First-principles data

orthorhombic BaPdCuAl₅ (Imm2)
functional: DFT-r2SCAN
bulk elastic modulus: 76 GPa

Ni2ZrGe (P63/mmc)
functional: DFT-r2SCAN
ΔH_f: -0.6 eV atom⁻¹

tetragonal SrIrPdGe₂ (P4/nmm)
functional: DFT-r2SCAN
imaginary part of the interband dielectric function at 0.5 eV: 73
imaginary part of the interband dielectric function at 0.75 eV: 53
imaginary part of the interband dielectric function at 1 eV: 44
imaginary part of the interband dielectric function at 1.25 eV: 32
imaginary part of the interband dielectric function at 1.5 eV: 21
imaginary part of the interband dielectric function at 2 eV: 9.4

Mo2Se3S (P3m1), interstitial Se, in the growth that favours it most
functional: r2SCAN+rVV10 with HSE06 band edges
charge-state +1 formation energy (E_F at the VB maximum): 3.45 eV
charge-state 0 formation energy (E_F at the VB maximum): 3.73 eV
charge-state -1 formation energy (E_F at the VB maximum): 4.88 eV
charge-state -2 formation energy (E_F at the VB maximum): 5.75 eV

tetragonal HoMn₂Ge₂ (I4/mmm)
functional: DFT-r2SCAN
resistivity–MFP product: 36.3 10⁻¹⁶ Ω m²
resistivity–mean free path product along the most favorable axis: 34.6 10⁻¹⁶ Ω m²
highest ρλ among the transport axes: 37.1 10⁻¹⁶ Ω m²
spin polarization of the current (negative for minority spin): 0.00 %

Y3Cu2 (Cmmm)
functional: DFT (LDA)
electronic density of states near the Fermi level (within about 0.2 eV): 1.062 states/eV per atom

monoclinic In₂Te₃ (P2₁/m), using the Sc₂Te₃ cell parameters
functional: DFT-r2SCAN
frequency of the lowest Γ-point optical mode (negative values denote imaginary frequencies): 19.55 cm^-1

monoclinic CaPtSn₂ (P2₁/m), Mössbauer hyperfine parameters of 119Sn
functional: DFT-r2SCAN
average Mössbauer isomer shift (IS) referenced to CaSnO₃ or SnO₂: 1.83 mm/s

Zr4CrZn3 (P4/mmm)
functional: DFT-r2SCAN
magnetic moment on the chromium atom: 2.39 μB

orthorhombic GePS (Pnna), absolute temperature 600 K
functional: r2SCAN+rVV10
50% quantile of the κ_L-weighted phonon frequency distribution: 52 cm^-1
90% quantile of the κ_L-weighted phonon frequency distribution: 126 cm^-1

orthorhombic La₂MnN₃ (Immm)
functional: DFT-r2SCAN
largest local spin moment inside an integration sphere: 2.94 μB

perovskite EuPdH₃
functional: DFT-r2SCAN
bulk elastic modulus: 95 GPa

orthorhombic PbCrPa₂O₈ (Cmmm)
functional: DFT-r2SCAN
G-modulus: 57.9 GPa
elastic modulus: 154 GPa
Poisson's coefficient ν: 0.33
mass density: 8.31 g/cm³
bulk modulus B: 145 GPa
universal anisotropy index (5G_V/G_R + K_V/K_R − 6): 2.5

half-Heusler TbNiSb (F-43m), (100) surface, ending in TbSb over Ni, from the bulk band edges
functional: DFT-r2SCAN
remark: 4f levels left out
surface electron affinity (EA): 3.0 eV

amorphous Sr0.8Al0.2O1.1 on 4H-SiC
functional: dielectric-dependent PBE0
remark: a learned potential made the glass
calculated band gap of the dielectric: 4.972 eV

a-ZrO₂, substitutional Ti on the Zr site
functional: DFT-HSE06
remark: this method missed its lab check; a learned potential made the glass
spread (1σ) across sites of the vertical defect level above E_v for charge +1 to 0: 0.20 eV
spread (1σ) across sites of the vertical defect level above E_v for charge 0 to -1: 0.17 eV
spread (1σ) across sites of the vertical defect level above E_v for charge -1 to 0: 0.23 eV
spread (1σ) across sites of the vertical defect level above E_v for charge -2 to -1: 0.25 eV

ZrCo5 (F-43m)
functional: EAM (force field)
remark: without LO-TO splitting
highest optical phonon frequency at Γ: 447 cm^-1

hexagonal MgCo₆P₄(101̄0) slab (P6̄m2), outermost layer Mg, subsurface 2 Co and, on the other side, outermost layer Co, subsurface 2 P
functional: DFT-r2SCAN
mean surface excess energy per unit area: 2.03 J/m2
average isotropic surface stress (positive = tensile): 2.7 N/m

orthorhombic YAlGe (Cmcm)
functional: DFT-HSE06
average volume per atom: 22 Å³/atom
expt.: volume 20.31 Å³/atom (diffraction)

orthorhombic BiZr₄Te₃ (Pmmn)
functional: r2SCAN+rVV10
G-modulus: 36 GPa
elastic modulus: 87 GPa

CdGeAsP (Cc), Tm on Cd's site, in the growth that favours it most
functional: r2SCAN with HSE06 band edges
remark: further charges may be stable
charge-state +1 formation energy (E_F at the VB maximum): 1.30 eV
charge-state 0 formation energy (E_F at the VB maximum): 2.32 eV

β-Si₃N₄, defect pair of substitutional C on the N site and substitutional C on the Si site
functional: DFT-HSE06
remark: C_Si(-4) can rearrange into a lower defect; some electrons of C_Si(-4) may be the host's own; C_Si(-4) may not be converged
binding energy of the complex (n-type limit, E_F = E_c, energy released on pairing): -0.72 eV

AlVAsO6 (P42nm)
functional: DFT-HSE06
high-frequency dielectric constant: 4.82
n: 2.20
birefringence Δn: 0.146
sub-gap reflectivity R: 0.140
electronic contribution to the polarizability: 11.1 Å³ per formula unit

γ-SeO₂ (Pmc2₁)
functional: r2SCAN+rVV10
remark: without LO-TO splitting
highest optical phonon frequency at Γ: 934 cm^-1

tetragonal Re₅FeCo₄ (P4/mmm)
functional: SevenNet-l3i5 (machine-learned potential)
average volume per atom: 13 Å³/atom

tetragonal Th₂AlH₄ (I4/mcm)
functional: HSE06+SOC
σ/τ (undoped, 300 K): 260 ×10¹⁸ per Ω m s
σ/τ (undoped, 600 K): 260 ×10¹⁸ per Ω m s
σ/τ (undoped, 900 K): 260 ×10¹⁸ per Ω m s

C2/m CuAl(101̄) on top of Cmcm Ta₃N₅(001)
functional: r2SCAN+rVV10
shortest interfacial contact distance: 1.86 Å
interface dipole: 1.07 eV

rhombohedral PtBi₂Se (R3̄m)
functional: AM05
electronic density of states near the Fermi level (within about 0.4 eV): 0.483 states/eV per atom

schreibersite (Fe₃P)
functional: r2SCANh
ΔH_f: -0.2 eV atom⁻¹
expt.: formation enthalpy -164 kJ/mol (298 K)

tetragonal LaCoGe₃ (I4mm), +2% isotropic strain within the (001) plane
functional: DFT (LDA)
calculated E_gap: 0.0 eV
expt.: unstrained LaCoGe3 (I4mm): band gap 0 eV (a metal, no gap)

orthorhombic BaZnInGa₂ (Imm2)
functional: DFT-r2SCAN
ħω_p (intraband, unscreened): 5.14 eV
minimum unscreened ħω_p over polarizations: 4.10 eV
lowest plasmon energy: 11.28 eV
plasmonic quality factor −ε_1/ε_2 at 633 nm: 0.14
solar absorptance of an opaque sample: 39 %
visible light transmission (VLT) through a 10 nm film: 21 %

AgGaₓAl₁₋ₓO₂ (x = 0.5) (R3̄m), random substitutional alloy
functional: DFT-r2SCAN
enthalpy of mixing: 4.7 meV per atom
ΔH_mix/[x(1 − x)]: 0.075 eV per shared site
mass density: 6.80 g/cm³
volume expansion relative to Vegard's rule: 0.0 %